* WOCl4 (I4): HSE06+D3 (remark: D3 may have made this false) lattice constant a 8.411 angstrom, c lattice constant 3.920 angstrom [measured: a = 8.48, c = 3.995 Å (crystal structure determination)]
* CsCl-type TiCo: HSE06 lattice constant a 3.019 angstrom [measured: a = 2.986 Å (CsCl type)]
* pyrite-type platinum dinitride, Nb atom occupying a Pt lattice site, 1 in 8: r2SCAN lattice constant a 4.863 angstrom, average nearest-neighbor distance at the 6-coordinate dopant site 2.160 angstrom, lattice volume change on a per-atom basis 2.146 %
* Ba2YZrO6 (#12), at 5 GPa: r2SCAN lattice constant a 10.38 angstrom, lattice parameter b 5.981 angstrom, c lattice constant 6.052 angstrom, density ρ 5.974 g/cm^3, ⟨dNN⟩ 2.210 angstrom, distance from zirconium to the closest atom in its first coordination shell 2.080 angstrom
* Y8ON (#5), +3% biaxial strain in the (010) plane: r2SCAN lattice constant a 12.07 angstrom, lattice parameter b 5.168 angstrom, c lattice constant 10.85 angstrom, density ρ 4.075 g/cm^3, ⟨dNN⟩ 2.199 angstrom, distance from nitrogen to the closest atom in its first coordination shell 2.199 angstrom
* Ba2PdAu3Ga4 (#115): r2SCAN lattice constant a 4.610 angstrom, c lattice constant 10.55 angstrom, density ρ 9.260 g/cm^3, ⟨dNN⟩ 2.807 angstrom
* ordered Cd0.75Hg0.25S (#215), Al atom occupying a Hg lattice site, 1 in 4: r2SCAN lattice constant a 5.882 angstrom, average nearest-neighbor distance at the 4-coordinate dopant site 2.289 angstrom, lattice volume change on a per-atom basis -0.758 %
* skutterudite CoAs3 (Im-3): PBE+U lattice constant a 8.266 angstrom [measured: a = 8.204 Å (skutterudite, 298 K)]
* Cu3SbSe4 (#31): r2SCAN lattice constant a 7.973 angstrom, lattice parameter b 6.886 angstrom, c lattice constant 6.592 angstrom
* elemental barium (Ba) (#229): PBE0 lattice constant a 5.121 angstrom [measured: a = 5.025 Å (cI2)]
* Ni5GaP (#123): r2SCAN lattice constant a 3.576 angstrom, c lattice constant 6.159 angstrom, density ρ 8.310 g/cm^3, ⟨dNN⟩ 2.301 angstrom, distance from phosphorus to the closest atom in its first coordination shell 2.213 angstrom, maximum distance from P to its first-shell neighbors 2.213 angstrom
* ordered MoS1.25Se0.5Te0.25 (#156): r²SCAN+D3(BJ) lattice constant a 3.245 angstrom, c lattice constant 25.44 angstrom, density ρ 5.938 g/cm^3, ⟨dNN⟩ 2.462 angstrom
* RaCd2Sb2 (#164), at 2 GPa: HSE06 lattice constant a 4.776 angstrom, c lattice constant 8.210 angstrom, density ρ 7.110 g/cm^3, ⟨dNN⟩ 3.012 angstrom, distance from antimony to the closest atom in its first coordination shell 2.883 angstrom, maximum distance from Sb to its first-shell neighbors 2.961 angstrom
* α-cuprous thiocyanate: PBE+D3 lattice constant a 6.541 angstrom, lattice parameter b 10.997 angstrom, c lattice constant 7.085 angstrom [measured: a = 6.662, b = 10.994, c = 7.224 Å (diffraction, on the paper's own axes)]
* Sc3S4 (#12): r2SCAN lattice constant a 12.23 angstrom, lattice parameter b 3.685 angstrom, c lattice constant 6.409 angstrom, density ρ 3.086 g/cm^3, ⟨dNN⟩ 2.564 angstrom, ∠(a, c) of the conventional cell 101.3 deg
* silver orthovanadate (Ag3VO4) (#15): revTPSS lattice constant a 9.692 angstrom, lattice parameter b 5.052 angstrom, c lattice constant 10.204 angstrom, crystallographic angle β 114.89 deg [measured: a = 10.188, b = 4.975, c = 10.201 Å (single crystal, 153 K, single-crystal X-ray diffraction, on the paper's own axes)]
* Be3CdZn3S7 (#160): r2SCAN lattice constant a 3.691 angstrom, c lattice constant 64.43 angstrom, density ρ 3.670 g/cm^3, ⟨dNN⟩ 2.210 angstrom
* BaSc2Te4O12 (#2): r2SCAN lattice constant a 5.642 angstrom, lattice parameter b 7.206 angstrom, c lattice constant 7.966 angstrom, density ρ 4.798 g/cm^3, ⟨dNN⟩ 1.932 angstrom, distance from scandium to the closest atom in its first coordination shell 2.070 angstrom
* fluorite-type mercury difluoride: r²SCAN-L lattice constant a 5.579 angstrom [measured: a = 5.55 Å (fluorite type (C1))]
* La4Ni3O10 (Cmce): vdW-DF2 lattice constant a 5.491 angstrom, lattice parameter b 29.404 angstrom, c lattice constant 5.622 angstrom [measured: a = 5.413, b = 27.96, c = 5.462 Å (diffraction, on the paper's own axes)]
* Bi2Mo3O12 (P21/c): r²SCAN0 lattice constant a 7.671 angstrom, lattice parameter b 11.437 angstrom, c lattice constant 11.978 angstrom, crystallographic angle β 114.84 deg
* trigonal tellurium: rVV10 lattice constant a 4.529 angstrom, c lattice constant 6.032 angstrom [measured: a = 4.457, c = 5.926 Å (hexagonal A8)]
* Pd4CuAl3 (#123): r2SCAN lattice constant a 3.026 angstrom, c lattice constant 12.15 angstrom, density ρ 8.512 g/cm^3, ⟨dNN⟩ 2.603 angstrom, min. internuclear distance 2.570 angstrom
* magnesium monoxide (MgO), Sn atom occupying a Mg lattice site, 1 in 16: r2SCAN lattice constant a 4.278 angstrom, average nearest-neighbor distance at the 6-coordinate dopant site 2.313 angstrom, lattice volume change on a per-atom basis 6.105 %